First-principles data

With r²SCAN, we obtain for B11 ZrAg (P4/nmm) a phonon-limited resistivity at 300 K of 16.2 μΩ cm.
Calculations on beta-AgVO3 (C2/m) with r²SCAN yield a density of 5.14 g/cm³, an energy above competing phases of 30 meV/atom and a cohesive energy of 5.04 eV/atom. In experiments on AgVO3 (orthorhombic), the density is 5200 kg/m³.
Calculations on Li₂PtCl₆ (Fm3̄m, no. 225) with r²SCAN yield a hole mass (harmonic mean over directions) of 2.105 m_e.
With MACE-MPA-0 (machine-learned potential), we obtain for HfTaC$_{2}$ (P4/mmm) a lowest optical phonon at the zone centre (negative if imaginary) of 140.0 cm⁻¹.
Calculations on LaPdSi (I4$_{1}$md) with r²SCAN yield a density of 6.75 g/cm³, an energy above competing phases of -33 meV/atom, a cohesive energy of 5.22 eV/atom and a states at Fermi level of 0.57 per eV per atom.
Calculations on LaRhSi (P4/nmm) with r²SCAN yield a formation energy of -1.00 eV/atom.
With PBEsol, we obtain for spinel CuHf$_{2}$S$_{4}$ a mean linear thermal expansion at 300 K in the full quasi-harmonic approximation by PBEsol of 8.1 10⁻⁶/K and a share of the other modes' expansion at 300 K that stiffening modes cancel, by PBEsol of 5 %.
Calculations on BaXeF$_{8}$ (I$\bar{4}$) with G0W0@r2SCAN (with r2SCAN's spin-orbit coupling added) yield a computed least direct gap by G0W0 with spin-orbit coupling of 6.49 eV and a computed excess of the least direct gap over the band gap by G0W0 with spin-orbit coupling of 0.03 eV.
With PBEsol, we obtain for BAlP$_{2}$ (R3m) a volume of 15.8 Å³/atom.
With r2SCAN+rVV10, we obtain for Hg$_{2}$Mo$_{4}$Te$_{3}$Se$_{5}$ (Pm) a static dielectric constant of 15.1.
Calculations on CuCd2InSe4 (I-4) with HSE06 yield a computed band gap of 1.02 eV. When CuCd2InSe4 (alloy, F-43m) is measured, the band gap is 1.05 eV.
Calculations on CaBeO$_{2}$ (I$\bar{4}$2d) with r²SCAN (remark: without LO-TO splitting) yield a highest zone-center phonon frequency of 704 cm-1.
With r2SCAN+rVV10, we obtain for LiSbSe$_{2}$ (P$\bar{3}$m1) a density of 5.17 g/cm³, an energy above competing phases of 36 meV/atom and a cohesive energy of 3.14 eV/atom.
With HSE06, we obtain for KAu$_{2}$SbP$_{2}$ (C2/c) a computed least direct gap of 1.39 eV.
With PBE, we obtain for LaSiGe (I$\bar{4}$m2) ((1+1) SL) a density of 5.751 g/cm³, a mean distance to the nearest neighbour of 2.713 Å, a lattice constant a of 4.284 Å, a lattice constant c of 15.08 Å, a mean distance from Si to its 3 nearest neighbours of 2.450 Å and a mean distance from Ge to its 3 nearest neighbours of 2.536 Å.
Calculations on SrZn$_{2}$ (Imma) with anisotropic Eliashberg theory in PBEsol yield a superconducting temperature by anisotropic Eliashberg theory of 0.5 K.